compound & space group & system & method & remark & result & experiment \\
\hline
Cd5SSeTe3 & #160 & (0001)-plane biaxial strain: +4.5% & LDA & - & calculated band gap Eg 0.26 eV & - \\
triclinic Ag2Mo2O7 & - & - & r2SCAN & - & average volume per atom 13.5 Å^3/atom & volume 13.37 Å³/atom (diffraction) \\
MnP-type PtGe & - & (110) face, 7.8 Å thick layer & r2SCAN & - & density of states within about 0.2 eV of the Fermi energy 0.381 states/eV per atom & - \\
Rb2PdF2IBr & #6 & - & HSE06 & doubtful: it includes the strain energy of another functional's geometry & excess enthalpy over a mechanical mixture of Pmm2 Rb2PdF2Br2 and Pmm2 Rb2PdF2I2 0.778 meV per atom & - \\
P4/nmm AcOBr(001) on I-42d CuAlTe2(001) & - & - & r2SCAN+rVV10 & - & work of separation 0.152 J/m^2; closest atomic contact across the interface 3.69 Å; interface dipole (ID) 0.0994 eV & - \\
Eu2BN2I & #11 & - & r2SCAN & - & average partial charge on europium by Bader partitioning 1.52 e; average partial charge on boron by Bader partitioning 2.11 e; average partial charge on nitrogen by Bader partitioning -2.16 e; average partial charge on iodine by Bader partitioning -0.82 e & - \\
Zr2CoNiSb2 & #115 & - & PBEsol+DMFT & - & maximum dynamically screened moment of a d shell in the paramagnetic state 0.070 μB; largest instantaneous d-shell magnetic moment 1.360 μB; m*/m_band 1.077 & - \\
LaGaSn2 & P4/mmm & - & r2SCAN & - & reflectance at a wavelength of 450 nm 67 %; reflectance at a wavelength of 550 nm 70 %; reflectance at a wavelength of 633 nm 73 %; reflectance at a wavelength of 650 nm 73 % & - \\
MgCdS2 & #115 & temperature: 300 & Boltzmann equation in PET-MAD, on a structure that the potential relaxed and DFT didn't & - & coherence fraction κC/κL at 300 K (MLIP, BTE) 1.16 %; 4ph share of the total scattering rate of heat-carrying phonons at 300 K (phonon BTE with an ML potential) 13.6 %; thermal-conductivity-weighted median phonon mean free path at 300 K from the BTE with a machine-learning interatomic potential 94.3 nm; MLIP lattice thermal conductivity in the a direction at 300 K from the phonon BTE 10.09 W m-1 K-1; lattice thermal conductivity along the b axis at 300 K from the Boltzmann transport equation with a machine-learning potential 10.09 W m-1 K-1; lattice thermal conductivity along the c axis at 300 K (BTE, MLIP) 6.16 W m-1 K-1 & - \\
SrYAgS3 & #12 & electrons & HSE06 + SOC & - & maximum S²σ/τ at 300 K 3.2 ×10¹⁰ W/(m K² s); maximum S²σ/τ at 600 K 9.0 ×10¹⁰ W/(m K² s); maximum S²σ/τ at 900 K 16 ×10¹⁰ W/(m K² s) & - \\
ZrRuF8 & C2/c & - & r2SCAN+rVV10 & - & site magnetic moment (max.) 1.05 μB; magnetic polarization J 0.00 T; energy change from FM to the most stable non-FM ordering -1 meV per magnetic atom & - \\
Cu2Al2Te3S & #5 & holes & HSE06 + SOC & - & maximum S²σ/τ at 300 K 9.0 ×10¹⁰ W/(m K² s); maximum S²σ/τ at 600 K 30 ×10¹⁰ W/(m K² s); maximum S²σ/τ at 900 K 50 ×10¹⁰ W/(m K² s) & - \\